Formula	Symmetry	Case	Functional	Volume [Å³/atom]	experiment
Mg2CdSc6In3	C2/m, No. 12	+2.4% biaxial strain in the (100) plane	LDA	21	-
K4Te3S3	P1	-	r²SCAN+rVV10	31	-
CdAg	P4/nmm, No. 129	-	rev-vdW-DF2	19	CdAg (Pm-3m): volume = 18.46 Å³/atom (diffraction)
Sr2Sc2O5	P4/mmm, No. 123	-	SCAN+rVV10	14	-
TaTi5C6	P-3m1, No. 164	-	r2SCAN	10	-
8H-SiC	P6_3mc, No. 186	-	LDA	10	volume = 10.34 Å³/atom (8-layer polytype, diffraction)
YScO4	Cm, No. 8	at 9 GPa	PBEsol	11	-
NbCo2As3	R-3m, No. 166	-	r²SCAN+rVV10	15	-
K4Pr3NpS8	R-3m, No. 166	-	r²SCAN+rVV10	28	-
Ca2AuZnN	P21/m	-	r2SCAN	19	-
MgZnSeTe	Pmm2, No. 25	-	PBEsol	27	-
BeCd4Se2Te3	Cm, No. 8	-	r2SCAN	30	-
B2 RhIn	-	-1.5% biaxial strain in the (001) plane	r2SCAN	17	unstrained RhIn (Pm-3m): volume = 16.32 Å³/atom (diffraction)
Sc2Ni2In	Cmmm, No. 65	-	r2SCAN	17	-
Mg7B10O2	R-3m	-	r2SCAN	10	-
Pb2ZnO2Br2	C2/m, No. 12	-	r²SCAN+rVV10	21	-